DFT results

At the HSEsol level, Ag5SbS4 (Cc, No. 9) shows a volume per atom of 20.5 Å³/atom. Experiment gives Ag5SbS4 (Cmc21) a volume of 20.80 Å³/atom (diffraction).
According to HSE06+D3, LiH3O2 (C2/m, No. 12) has an a-axis lattice constant of 7.271 Å, a unit-cell parameter b of 8.193 Å, a unit-cell parameter c of 3.114 Å, a D_calc of 1.597 g cm⁻³, an avg. NN distance r_NN of 1.147 Å and a conventional unit-cell parameter β of 109.8 deg. As measured, it has a = 7.37, b = 8.26, c = 3.19 Å (diffraction, on the paper's own axes) and a density of 1.51 g/cm³ (monoclinic).
According to DFT-r2SCAN, tantalum(IV) oxide (TaO2) (Pbca, No. 61) has an interband part of Im ε(ω) at a photon energy of 0.5 eV of 2.6, an interband part of Im ε(ω) at a photon energy of 0.75 eV of 2.2, an interband part of Im ε(ω) at a photon energy of 1 eV of 2.0, an interband part of Im ε(ω) at a photon energy of 1.25 eV of 2.9, an interband part of Im ε(ω) at a photon energy of 1.5 eV of 3.9 and an interband part of Im ε(ω) at a photon energy of 2 eV of 14.
At the DFT-r2SCAN level, Ti2PdPtAl2 (P-6m2) shows a slope of ln(magnetic moment) vs. ln(volume) of 2.70 and an inverse volume compressibility of 154 GPa.
At the r²SCAN with HSE06's shift level, a-Zn0.53Sn0.38Ga0.09Ox (remark: a learned potential made the glass) shows a RI at 633 nm of 2.050.
According to DFT-r2SCAN, Ho3NbO7 (P-1, No. 2) has an E(VB) − E(VB−1) of 0.00 eV.
At the r²SCAN shifted to the HSE06 gap level, Na2Er2HfS6 (C2/m, No. 12) (remark: 4f levels left out) shows an E_onset (direct absorption, α = 1/μm) of 3.60 eV, a theoretical energy difference ΔE (absorption onset minus band gap) of 0.71 eV, an E_onset (direct absorption, α = 10/μm) of 3.81 eV, a direct-transition absorption coefficient α(589 nm) of 0.00 per μm and an ideal PCE at 0.5 μm absorber thickness (direct transitions only) of 0.8 %.
At the r²SCAN+U level, Mg6ZnMnO8 (P4/mmm, No. 123) shows an incompressibility of 167 GPa.
At the DFT-r2SCAN level, LiMgGe3N5 (P2_1, No. 4) (treated as non-magnetic) shows a formation energy per atom of -0.56 eV/atom.
According to DFT-r2SCAN, cesium pentatitanate (Cs2Ti5O11) (C2/m, No. 12) has a conduction-band effective mass of 2.80 m_0.
At the DFT-r2SCAN level, CaZnPb (P6_3/mmc, No. 194) shows a shear modulus of elasticity of 27.6 GPa, a Young's modulus E of 67.6 GPa, a Poisson's ratio (μ) of 0.22, a D_calc of 6.62 g cm⁻³, an inverse volume compressibility of 35.7 GPa and a universal elastic anisotropy index of 0.71.
According to DFT-r2SCAN, Zr8O2N3 (C2/m) has a PDOS(E_F) of zirconium 4d orbitals per eV per atom of Zr of 0.61, a PDOS(E_F) of oxygen 2p orbitals per eV per atom of O of 0.097 and a PDOS(E_F) of nitrogen 2p orbitals per eV per atom of N of 0.14.
According to DFT-r2SCAN, Pd4CuIn3 (P4/mmm) has a ρλ figure of merit along the worst transport axis of 14.1 ×10⁻¹⁶ Ω m².
According to DFT-PBEsol, Zn5S3Te2 (R3m, No. 160) has an incompressibility of 63 GPa.
According to r²SCAN with HSE06 band edges, a potassium atom occupying a barium lattice site (K_Ba) in barium hydride nitride (Ba2NH) (R-3m, No. 166) has a number of unpaired electrons in the +2 charge state of 1 and a number of unpaired electrons in the -1 charge state of 0.00.
According to DFT-r2SCAN, CaLaAuGe (F-43m, No. 216) (remark: metallic, and in good metals electrons carry most of the heat) has a ratio of bulk modulus to shear modulus of 2.19, a longitudinal sound velocity of 3.70 km/s, a transverse wave speed c_T of 1.97 km/s, an average sound velocity of 2.20 km/s, a Debye temperature of 223 K and a minimal lattice thermal conductivity (k_min) of 0.49 W/(m K).
According to r²SCAN+rVV10, Ba6Te3SCl2 (C2/m, No. 12) has a PDOS(E_F) of barium 5d orbitals per eV per atom of Ba of 0.67, a PDOS(E_F) of tellurium 5s orbitals per eV per atom of Te of 0.001, a PDOS(E_F) of tellurium 5p orbitals per eV per atom of Te of 0.040, a PDOS(E_F) of sulfur 3p orbitals per eV per atom of S of 0.035 and a PDOS(E_F) of chlorine 3p orbitals per eV per atom of Cl of 0.026.
According to AM05, LuFeNO (P4/mmm, No. 123) (two-up, two-down spin sequence) has a density of states within about 0.4 eV of the Fermi energy of 0.587 states/eV per atom, a maximum spin magnetic moment on a single atom of 3.325 μB and an energy difference E − E(ferromagnetic start) of -22.48 meV per Fe atom.
According to DFT-HSE06, a random solid solution of PtSe1.486S0.514 (P-3m1, No. 164) has an E_c(k ≈ (0.28, 0.33, 0.05)) − E_VBM of 0.57 eV and an E_c(k ≈ (0.11, 0.17, 0.45)) − E_VBM of 0.65 eV.
At the N12 level, CsKNa2Mg4P4 (I4mm, No. 107) shows a formation energy per atom of -0.45 eV/atom.
At the DFT-r2SCAN level, Ag3RuCl2F6 (C2/m, No. 12) shows a ruthenium electric field gradient (V_zz) of -4.49 ×10²¹ V/m², a quadrupole asymmetry parameter for ruthenium of 0.07, a Ru quadrupolar coupling magnitude of 50.0 MHz, a highest NQR transition frequency for Ru of 15.0 MHz, a chlorine electric field gradient (V_zz) of 8.61 ×10²¹ V/m² and a quadrupole asymmetry parameter for chlorine of 0.88.
At the DFT-r2SCAN level, Ca2AuZn3Al4 (P-4m2, No. 115) shows a hyperbolic window width of 0.00 eV and a mean imaginary part of the interband dielectric function from 800 to 2500 nm of 25.
At the DFT-HSE06 level, a fluorine interstitial (F_i) in wurtzite gallium mononitride (P6_3mc, No. 186) shows a transition level ε(1+/1-) measured from the VBM of 0.68 eV and a transition level ε(1+/1-) measured down from the CBM of 2.52 eV.
At the DFT-r2SCAN level, Ca6Ga5 (Immm, No. 71) shows an electronic density of states at the Fermi level N(E_F) of 0.60 per eV per atom.
According to DFT-r2SCAN, InGa2P3 (Cc) has a formation energy per atom of -0.46 eV/atom.
At the r²SCAN with HSE06 band edges level, Li on Cd's site in Mg2CdO3 (P-3m1) shows a transition level ε(0/1-) measured from the VBM of 0.68 eV and a transition level ε(0/1-) measured down from the CBM of 2.96 eV.
At the DFT-r2SCAN level, SrMgS2O8 (P-3m1, No. 164) shows a lowest zone-centre optic mode frequency (negative when imaginary) of -69.26 cm-1.
At the r²SCAN0 level, InGa2As3 (P6_3mc, No. 186) (in the InGa2P3 lattice) shows a theoretical band gap E_g of 2.15 eV.
At the DFT-r2SCAN level, ZrPdSn (F-43m, No. 216) (absolute temperature 300 K) shows a phonon frequency at which cumulative κ_lat reaches 50% of the total of 73 cm-1 and a phonon frequency at which cumulative κ_lat reaches 90% of the total of 151 cm-1.
According to DFT-r2SCAN, FePd6Au (Fm-3m, No. 225) has an incompressibility of 183 GPa.
According to r²SCAN+rVV10, P3121 Se(10-10) on P4/nmm BiOF(001) has an ideal work of separation (W_sep) of 0.30 J/m^2, a shortest interatomic distance across the interface of 2.83 Å and an interfacial dipole energy of -0.16 eV.
At the vdW-DF2 level, neighborite (sodium magnesium trifluoride) shows a G_iso of 41.9 GPa, a polycrystalline Young's modulus E of 105 GPa, a Poisson's ratio of a randomly oriented polycrystal of 0.255, a single-crystal elastic constant C11 of 135 GPa, a single-crystal elastic constant C12 of 41.6 GPa and a single-crystal elastic constant C13 of 49.1 GPa. Measurements on it find a shear modulus of 46.7 GPa (single crystal, Brillouin spectroscopy).